{"formula": "MgCd₂Zn₃O₆", "sg": "No. 6", "xc": "MACE-MPA-0 (machine-learned potential)", "volume [Å³ per atom]": 11.6}
{"formula": "Zn3Al2CrO8", "sg": "C2/m", "xc": "r2SCAN+U", "volume [Å³ per atom]": 9.9}
{"formula": "Cs₂V₂HF₅", "sg": "No. 123", "xc": "r2SCAN+U", "volume [Å³ per atom]": 15.4}
{"formula": "Ba(OH)Br", "sg": "No. 62", "xc": "r²SCAN", "volume [Å³ per atom]": 21.9}
{"formula": "YCuTe₂", "sg": "No. 156", "xc": "r²SCAN", "volume [Å³ per atom]": 28.2}
{"formula": "LuSc4N5", "sg": "R-3m", "xc": "r²SCAN", "volume [Å³ per atom]": 11.8}
{"formula": "Fe₂AuF₃", "sg": "No. 44", "xc": "r2SCAN+U", "volume [Å³ per atom]": 14.4}
{"formula": "Th₂SbN₂", "sg": "No. 139", "xc": "r²SCAN", "volume [Å³ per atom]": 22.8, "measured": "volume 22.25 Å³/atom (diffraction)"}
{"formula": "CeOsSi3", "sg": "I4mm", "xc": "GGA-PBE", "volume [Å³ per atom]": 17.7}
{"formula": "In₃AlP₄", "sg": "No. 115", "xc": "GGA-PBEsol", "volume [Å³ per atom]": 24.0}
{"formula": "Zr₄C₂NH", "sg": "No. 166", "xc": "r2SCAN+rVV10", "volume [Å³ per atom]": 12.6}
{"formula": "Hf₈P₉Se₇", "sg": "No. 99", "xc": "r2SCAN+rVV10", "volume [Å³ per atom]": 17.7}
{"formula": "ZnO", "case": "(0001) in-plane biaxial strain of +2.4%", "xc": "PET-MAD-S 1.6 (machine-learned potential)", "volume [Å³ per atom]": 12.1, "measured": "unstrained ZnO (P63mc): volume 11.90 Å³/atom (293 K, diffraction)"}
{"formula": "CoCrO(PO₄)", "sg": "No. 15", "xc": "r²SCAN", "volume [Å³ per atom]": 10.7}
{"formula": "ScPt", "sg": "No. 62", "xc": "r²SCAN", "volume [Å³ per atom]": 18.5, "measured": "ScPt (Pm-3m): volume 17.48 Å³/atom (diffraction)"}
{"formula": "beta-LiAl", "sg": "Fd-3m", "xc": "r²SCAN", "volume [Å³ per atom]": 16.0}
{"formula": "NaYSe2", "sg": "R-3m", "xc": "GGA-PBE", "volume [Å³ per atom]": 26.0}
{"formula": "Na₃PO₄", "sg": "No. 62", "xc": "r2SCAN+rVV10", "volume [Å³ per atom]": 13.5}
{"formula": "fluorite CdF₂", "sg": "No. 225", "xc": "r²SCAN", "volume [Å³ per atom]": 13.1, "measured": "volume 13.03 Å³/atom (diffraction)"}
{"formula": "NbP₅O₁₅", "sg": "No. 5", "xc": "r²SCAN", "volume [Å³ per atom]": 13.8}
{"formula": "RuOCl₂·2H₂O", "sg": "No. 12", "xc": "r2SCAN+rVV10", "volume [Å³ per atom]": 11.9}
{"formula": "Na6Si2O7", "sg": "P1", "xc": "DFT-LDA", "volume [Å³ per atom]": 12.2}
{"formula": "Rb₂LiP", "sg": "No. 63", "xc": "LAK", "volume [Å³ per atom]": 31.4}
{"formula": "CdInGaS₄", "sg": "No. 160", "xc": "HSE06+D3", "volume [Å³ per atom]": 22.3, "measured": "CdInGaS4 (P3m1): volume 24.13 Å³/atom (diffraction)"}
{"formula": "HgAu₂SnTe₄", "sg": "No. 7", "xc": "r2SCAN+rVV10", "volume [Å³ per atom]": 32.7}
{"formula": "Gd₂PtGe", "sg": "No. 38", "xc": "r²SCAN", "volume [Å³ per atom]": 23.3}
{"formula": "TmNi₂Sn", "sg": "No. 194", "xc": "r²SCAN", "volume [Å³ per atom]": 16.8}
{"formula": "Ta2VNbO10", "sg": "Amm2", "xc": "GGA-PBE", "volume [Å³ per atom]": 16.7}
{"formula": "CsYMo₂O₈", "sg": "No. 13", "xc": "HSE", "volume [Å³ per atom]": 16.6}
{"formula": "Hf2Pd", "sg": "I4/mmm", "case": "-1% biaxial strain in the (001) plane", "xc": "r²SCAN", "volume [Å³ per atom]": 19.2, "measured": "unstrained Hf2Pd (I4/mmm): volume 19.48 Å³/atom (diffraction)"}
{"formula": "AuCu3-type YSn₃", "xc": "r²SCAN", "volume [Å³ per atom]": 25.9}
{"formula": "V2O5", "sg": "Imm2", "xc": "r²SCAN", "volume [Å³ per atom]": 12.8, "measured": "V2O5 (Pmmn): volume 12.91 Å³/atom (diffraction)"}